crystal & symmetry & system & theory & remark & result & measured \\
\hline
Ta$_4$CrC$_5$ & R-3m, no. 166 & -1.5% biaxial strain in the (10-10) plane & PET-OMat-S (machine-learned potential) & - & energy relative to the unstrained cell 8.181 meV/atom; mean in-plane stress, positive in tension -8.417 GPa & - \\
α-beryllium oxide & - & - & GGA-PBEsol & - & volume 6.9 Å³/atom & volume 6.90 Å³/atom (diffraction) \\
Sn$_3$Ge$_5$S$_4$Se$_4$ & Pm, no. 6 & two-dimensional (2D) nanosheet, 1 layer & rev-vdW-DF2 & - & cleavage energy 0.50 J/m2 & - \\
Li$_5$Pd$_4$ & P-3m1, no. 164 & - & r²SCAN & - & net magnetic moment 0.00 μB/atom & - \\
rock-salt NbC & Fm-3m & - & GGA-PBEsol & without LO-TO splitting & highest zone-center phonon frequency 540 cm-1 & zone-centre TO phonon 17 THz (zone-centre optical mode, TO and LO not distinguished) \\
LuCo$_4$Ge$_7$ & P-43m, no. 215 & - & r²SCAN & - & density 8.24 g/cm³; energy above competing phases 155 meV/atom; cohesive energy 4.29 eV/atom; states at Fermi level 0.45 per eV per atom & - \\
LiFeCrF$_6$ & Cmmm, no. 65 & - & r2SCAN+U & - & density 3.76 g/cm³ & - \\
Sc3BPb & Pm-3m & - & GGA-PBEsol & - & formation energy -0.55 eV/atom & - \\
SrBe(CN$_2$)$_2$ & Pbcn, no. 60 & - & r²SCAN & - & density 2.81 g/cm³; energy above competing phases 33 meV/atom; cohesive energy 5.76 eV/atom & - \\
Al2SeS & P-6m2 & -1.5% biaxial strain in the (0001) plane & PBE+D3(BJ) & - & energy relative to the unstrained cell 4.081 meV/atom; mean in-plane stress, positive in tension -1.933 GPa & - \\
ScRu & Pm-3m, no. 221 & on the lattice of ScAg & AM05 & - & theoretical band gap 0.00 eV & - \\
IrCu$_2$ & I4/mmm, no. 139 & - & GGA-PBEsol & - & lowest optical phonon at the zone centre (negative if imaginary) 130.5 cm⁻¹; resistivity from phonons at 300 K (in the basal plane) 8.285 μΩ cm; resistivity from phonons at 300 K (along c) 25.63 μΩ cm; electron-phonon coupling constant λ 0.319; electrons' mean free path at 300 K 7.720 nm & - \\
SnS:Na (50% SnSe, [Na] = 10^17 cm⁻³, growth temperature 450 °C, anion share 1) & - & - & r2SCAN & in holes, at the solubility limit & log10 of the doping limit per cm³ 20.35 & - \\
Cu$_4$Fe$_5$O$_9$ & Pm, no. 6 & - & r2SCAN+U & - & volume 11.3 Å³/atom & - \\
Y5RuGa & P-1 & - & r²SCAN & - & density 5.33 g/cm³; energy above competing phases 27 meV/atom; cohesive energy 4.62 eV/atom; states at Fermi level 0.84 per eV per atom & - \\
CaMgNi$_6$C$_2$ & P4/mmm, no. 123 & - & GGA-PBE & - & density 6.24 g/cm³; energy above competing phases 41 meV/atom; cohesive energy 4.86 eV/atom; states at Fermi level 0.77 per eV per atom & - \\
LaHf$_3$N$_5$ & Cmcm, no. 63 & - & GGA-PBE & - & bulk modulus 197 GPa & - \\
Li4IrH3 & R-3m & - & r²SCAN & - & net magnetic moment 0.02 μB/atom & - \\
BaPdHg & P-6m2 & - & PBEsol with the coupling to phonons & - & Sommerfeld coefficient γ 3.78 mJ/(mol K²) & - \\
PdAg2Cd & P4/mmm & - & r²SCAN & - & net magnetic moment 0.00 μB/atom & - \\
rhombohedral chromium(III) chloride & R-3, no. 148 & two-dimensional (2D) nanosheet, 1 layer & rVV10 & - & largest spin moment on one atom 2.639 μB & - \\
MgVIr$_2$ & Fm-3m, no. 225 & - & GGA-PBE & - & volume 14.4 Å³/atom & - \\
SrVMnB$_6$ & Imm2, no. 44 & double counting: fixed, kelvin: 600 & PBEsol+DMFT at 600 K with a fixed double counting, paramagnetic & - & paramagnet's gap by DMFT 0.0 eV; mass enhancement by DMFT 2.1; electronic heat capacity coefficient γ by DMFT, per formula unit 25.3 mJ/(mol K²); paramagnet's largest lasting local moment along one axis by DMFT 1.0 μB; largest instantaneous local moment along one axis by DMFT 2.15 μB & - \\
KMgBi & P4/nmm, no. 129 & - & DD-r2SCANH with spin-orbit coupling & - & theoretical band gap 0.87 eV & band gap 0.02 eV (single crystal, 5.2 K, scanning tunnelling spectroscopy) \\
Cu$_3$Ir & Pm-3m, no. 221 & - & PET-MAD-S 1.6 (machine-learned potential) & - & bulk modulus 191 GPa & - \\
Be2Os(CN)6 & Immm & - & r2SCAN, of the electrons alone, at long wavelengths & - & birefringence 0.110; refractive index 1.651 & - \\
U4ON3 & Pm-3m & - & r²SCAN & - & density 14.46 g/cm³; states at Fermi level 1.14 per eV per atom & - \\
delafossite copper aluminum oxide & R-3m, no. 166 & - & LDA & - & volume 9.6 Å³/atom & volume 10.04 Å³/atom (diffraction) \\
strontium metatantalate (SrTa$_2$O$_6$) & Pbam, no. 55 & - & r²SCAN & without LO-TO splitting & highest zone-center phonon frequency 868 cm-1 & - \\
LiYSe$_2$ & R-3m, no. 166 & - & G0W0 with spin-orbit coupling & - & theoretical band gap 2.89 eV & - \\
ScPt$_4$Al & P4/mmm, no. 123 & - & r²SCAN & - & density 15.42 g/cm³; cohesive energy 6.20 eV/atom; states at Fermi level 0.179 per eV per atom & - \\
spinel mercury indium sulfide & - & - & r2SCAN+rVV10 & - & formation energy -0.65 eV/atom & - \\